Computed values

Q: What does r²SCAN give for Tl2TiGe3O9 (space group P63/m)?
A: The Pugh's ductility index (B/G) is 2.27, the v$_{l}$ is 4.38 km/s, the transverse acoustic velocity is 2.30 km/s, the average sound velocity is 2.58 km/s, the T$_{Debye}$ is 314 K and the glass limit of κ$_{lat}$ is 0.84 W/mK.

Task: estimate the GGA-PBEsol result for Hf on the Co site in Co$_{3}$Si (space group P6$_{3}$/mmc) (1/18 substitution).
Answer: ΔE$_{sub}$ 0.24 eV

Task: estimate the r²SCAN result for CGaY$_{3}$ (space group Pm$\bar{3}$m).
Answer: Y-4d N(E$_{F}$) per eV per Y atom 0.10, Ga-4s N(E$_{F}$) per eV per Ga atom 0.001, Ga-4p N(E$_{F}$) per eV per Ga atom 0.037 and C-2p N(E$_{F}$) per eV per C atom 0.009

Q: What does r²SCAN give for C$_{2}$NbTi$_{3}$ (space group R$\bar{3}$m)?
A: The optical dielectric constant (real part, 633 nm) is 0.11 and the imaginary part of the dielectric function at 633 nm is 18.

Task: estimate the r²SCAN result for Mn$_{2}$TiW (space group Fm$\bar{3}$m).
Answer: ε$_{2}$ at 3 eV excluding the intraband (Drude) term 35 and ε$_{2}$ at 5 eV excluding the intraband (Drude) term 17

Task: estimate the r²SCAN result for N$_{3}$TaZr (space group Pnma).
Answer: minimum swap energy ΔE$_{swap}$ over pairs of unlike atoms 0.73 eV

Q: What does vdW-DF-C09 give for Se$_{6}$SnTaTi (space group P3m1) (biaxially strained by -1% in the (10$\bar{1}$0) plane)?
A: The mean density of states in a window of roughly ±0.2 eV centred on E$_{F}$ is 0.337 states/eV per atom.

Q: What does r²SCAN give for Ba$_{2}$Fe$_{2}$NP$_{2}$ (space group C2/m)?
A: The nearest-neighbour Fe–N distance is 1.85 Å, the nearest-neighbour Fe–P distance is 2.37 Å and the nearest-neighbour Ba–N distance is 2.85 Å.

Task: estimate the r2SCAN+U+rVV10 result for Cl$_{4}$KV (space group I4$_{1}$/amd).
Answer: ab-plane effective electron mass 10 m0 and electron effective mass along the c axis 2.2 m0

Task: estimate the PBE0-1/3 result for BrO$_{4}$Sc$_{3}$ (space group P4/mmm) (in the Lu$_{3}$O$_{4}$Br lattice).
Answer: calculated minimum direct band gap 5.093 eV

Q: What does DD-RSH-CAM give for Ba$_{2}$BiBr (space group R$\bar{3}$m)?
A: The calculated energy band gap is 1.62 eV.

Task: estimate the r2SCAN+rVV10 result for C$_{15}$H$_{16}$ClCuN$_{3}$O$_{2}$ (space group P$\bar{1}$).
Answer: effective density of states for holes at T = 300 K 8.1e+20 cm⁻³, separation of the two highest valence bands in the VBM spin channel 0.00 eV and absolute energy difference between the majority- and minority-spin VBMs 0.20 eV

Task: estimate the SevenNet-l3i5 (machine-learned potential) result for a (110) slab of Al$_{4}$Cu$_{3}$Mn (space group P4/mmm) (film thickness 6.2 Å).
Answer: E$_{surf}$ 1.33 J/m²

Task: estimate the r²SCAN result for YPt8 (space group I4/mmm).
Answer: G-modulus 76.0 GPa, Young's modulus (Y) 205 GPa, Poisson's ratio (μ) 0.35, density 18.9 g/cm³, bulk modulus under hydrostatic loading 227 GPa and A$_{U}$ 0.46

Q: What does DFT-LDA give for Nb$_{2}$Pb (space group I4/mmm)?
A: The lowest zone-center optical phonon frequency (negative if imaginary) is 139.2 1/cm.

Q: What does r2SCAN+rVV10 with HSE06 band edges give for Pnma BaCl$_{2}$ (100) on top of Fm$\bar{3}$m PbSe (100)?
A: The valence-band offset (BaCl$_{2}$ minus PbSe) is -3.46 eV and the conduction-band offset (BaCl$_{2}$ minus PbSe) is 2.48 eV.

Q: What does r²SCAN give for Ba$_{2}$FInO$_{3}$ (space group P4/nmm)?
A: The dominant Raman mode frequency is 533 1/cm, the strongest Raman peak area as % of total spectral area is 25, the differential Raman cross section per unit volume of the strongest line is 40 ×10⁻⁹ per cm per sr, the spectrally integrated Raman efficiency (all bands) is 160 ×10⁻⁹ per cm per sr and the directionally averaged high-frequency permittivity is 3.60.

Q: What does HSE give for Ba8SnW16O51(TeO3)7 (space group Cm)?
A: The calculated energy band gap is 3.96 eV.

Q: What does r²SCAN give for PoZr (space group P6$_{3}$/mmc)?
A: The L* is 77, the CIE a* is -2, the colour coordinate b* is 7 and the C* is 8.

Q: What does r2SCAN+rVV10 give for Br$_{4}$Cs$_{2}$GeI$_{2}$ (space group I4/mmm)?
A: The average volume per atom is 36.1 Å^3/atom.

Task: estimate the r²SCAN result for Li$_{7}$N$_{4}$V (space group P4$_{2}$/nmc).
Answer: thermal expansion contribution to the band gap temperature coefficient at 300 K -0.15 meV/K, lattice expansion contribution to the zero-point renormalization of the band gap -47 meV and thermal expansion contribution to the band gap renormalization at 300 K (including zero-point expansion) -73 meV

Q: What does MACE-MPA-0 (machine-learned potential) give for NbO2 (space group I41/amd) (+1.5% biaxial strain in the (001) plane)?
A: The average volume per atom is 13.0 Å^3/atom.
When unstrained NbO2 (I41/a) is measured, the volume is 11.72 Å³/atom (diffraction).

Task: estimate the r²SCAN result for okayamalite (B$_{2}$Ca$_{2}$O$_{7}$Si) (600 K).
Answer: median mean free path Λ of thermal energy carriers 19 nm, median velocity of the phonons responsible for heat conduction 4.9 km/s and κ-weighted median phonon relaxation time 3.1 ps

Task: estimate the AMSET without the carriers' screening of phonons (r2SCAN's bands fitted to HSE06's, with spin-orbit coupling) result for Cs$_{2}$Te$_{3}$ (space group Cmc2$_{1}$).
Answer: Fröhlich scattering fraction for electrons in the impurity-free crystal at 600 K 91 %, thermoelectric power factor (PF) anisotropy ratio, best/worst axis, with electron doping optimised for the best axis (AMSET, T = 600 K) 76.6, AMSET-calculated best-axis power factor (PF) at 600 K, maximized over electron concentration 12.7 μW/(cm K²), electrical conductivity at an electron concentration of 10¹⁹ cm⁻³ and 600 K (AMSET) 32 S/cm and electron mobility at n = 10¹⁹ cm⁻³ and 600 K (AMSET) 20 cm²/(V s)

Q: What does r2SCAN+U give for F$_{6}$MnRb$_{2}$Sb (space group I4/mmm)?
A: The EFG V$_{zz}$ (Rb) is 1.92 ×10²¹ V/m², the η of the EFG at Rb is 0.00, the magnitude of the Rb quadrupole coupling constant is 6.20 MHz, the position of the highest-frequency peak in the rubidium NQR spectrum is 3.10 MHz, the EFG V$_{zz}$ (Mn) is -5.38 ×10²¹ V/m² and the η of the EFG at Mn is 0.00.

Task: estimate the r²SCAN result for CaMg$_{2}$NiSr (space group P4/mmm).
Answer: average volume per atom 27.8 Å^3/atom

Q: What does r2SCAN+U+rVV10 give for Cl$_{6}$In$_{2}$MnTl$_{2}$ (space group C2/m)?
A: The nearest-neighbour Mn–Cl distance is 2.56 Å, the nearest-neighbour In–Cl distance is 2.96 Å and the nearest-neighbour Tl–Cl distance is 3.03 Å.

Task: estimate the r2SCAN+rVV10 result for SbSe$_{4}$Zr (space group C2/m).
Answer: plasma frequency 2.68 eV, r.m.s. Fermi speed 4.51 ×10⁵ m/s, ρλ 34.2 ×10⁻¹⁶ Ω m², smallest intraband plasma frequency 1.04 eV, largest principal plasma frequency 3.68 eV and electrical resistivity times electron mean free path (ρ·λ) for transport along the best axis 20.6 ×10⁻¹⁶ Ω m²

Q: What does MACE-MPA-0 (machine-learned potential) give for A15 AuTa$_{3}$ (remark: without LO-TO splitting)?
A: The highest Γ-point phonon frequency is 88 1/cm.

Q: What does r²SCAN give for BaF$_{4}$H$_{2}$O$_{2}$Te (space group Pmn2$_{1}$)?
A: The 5p orbital population per Ba atom (occupied states) is 6.0, the Ba 5p-band center vs. VBM (occupied states) is -9.63 eV, the 1s orbital population per H atom (occupied states) is 0.3, the H 1s-band center vs. VBM (occupied states) is -5.98 eV, the 5s orbital population per Te atom (occupied states) is 1.6 and the Te 5s-band center vs. VBM (occupied states) is -7.96 eV.

Q: What does SOGGA give for Sr4SbAsBr2 (space group I-4m2, no. 119)?
A: The B$_{0}$ is 30 GPa.

Task: estimate the HSE06, on the structure from r2SCAN+U, of the electrons alone, at long wavelengths result for MoO$_{4}$W (space group Cmmm).
Answer: birefringence 0.549 and optical index n 2.761